{"compound": "NbNi12Sb3", "space_group": "P4/mmm", "method": "r²SCAN", "volume [A^3/atom]": 12}
{"compound": "1T-vanadium diselenide", "method": "BEEF-vdW", "volume [A^3/atom]": 22}
{"compound": "BaCaPd2O5", "space_group": "P21", "method": "r²SCAN", "volume [A^3/atom]": 14}
{"compound": "SrSbAsO6", "space_group": "P-31c", "method": "r²SCAN", "volume [A^3/atom]": 14}
{"compound": "CaRh3Sb2", "space_group": "C2/m", "method": "r²SCAN", "volume [A^3/atom]": 19}
{"compound": "Lu5Ga3", "space_group": "P63/mcm", "method": "r²SCAN", "volume [A^3/atom]": 24}
{"compound": "RhPt3Ga", "space_group": "Cmcm", "method": "r²SCAN", "volume [A^3/atom]": 15}
{"compound": "CsAgMnCl6", "space_group": "P312", "method": "r2SCAN+U+rVV10", "volume [A^3/atom]": 31}
{"compound": "HgScAu", "space_group": "P-62m", "method": "PBEsol", "volume [A^3/atom]": 20}
{"compound": "Pd2AuAl", "space_group": "P4/mmm", "method": "MS-B86bl", "volume [A^3/atom]": 15}
{"compound": "HgAl2Po4", "space_group": "I-4", "method": "r²SCAN", "volume [A^3/atom]": 36}
{"compound": "Ca4Au4Bi3As", "space_group": "Imm2", "method": "r²SCAN", "volume [A^3/atom]": 26}
{"compound": "Ti2FeNiIr2In2", "space_group": "P-4m2", "method": "r²SCAN", "volume [A^3/atom]": 15}
{"compound": "SrCaCuO3", "space_group": "C2/m", "method": "r²SCAN", "volume [A^3/atom]": 13}
{"compound": "YIrCuSi2", "space_group": "I-4m2", "method": "r²SCAN", "volume [A^3/atom]": 16}
{"compound": "PbTcO3", "space_group": "Imma", "method": "HSE06", "volume [A^3/atom]": 13}
{"compound": "HZO", "space_group": "P21", "method": "r2SCAN+rVV10", "volume [A^3/atom]": 11}
{"compound": "Cu2Co2PtNi", "space_group": "P4/mmm", "method": "PBEsol", "volume [A^3/atom]": 12}
{"compound": "CaVBr4", "space_group": "C2/m", "method": "r2SCAN+U+rVV10", "volume [A^3/atom]": 29}
{"compound": "tungsten digermanide", "space_group": "I4/mmm", "system": "+3.6% biaxial strain in the (001) plane", "method": "MS0", "volume [A^3/atom]": 16}
{"compound": "Sc2Mg2PdPt2Zn", "space_group": "P-4m2", "method": "r²SCAN", "volume [A^3/atom]": 17}
{"compound": "B4 magnesium selenide", "system": "+2.25% uniaxial strain along [1-100]", "method": "r²SCAN", "volume [A^3/atom]": 26}
{"compound": "Fe(C4H4N8)(SCN)2·2H2O", "space_group": "P-1", "method": "r2SCAN+rVV10", "volume [A^3/atom]": 11, "experiment": "volume = 11.85 Å³/atom (173 K, diffraction)"}
{"compound": "VBAsO", "space_group": "P4/nmm", "method": "PBEsol", "volume [A^3/atom]": 13}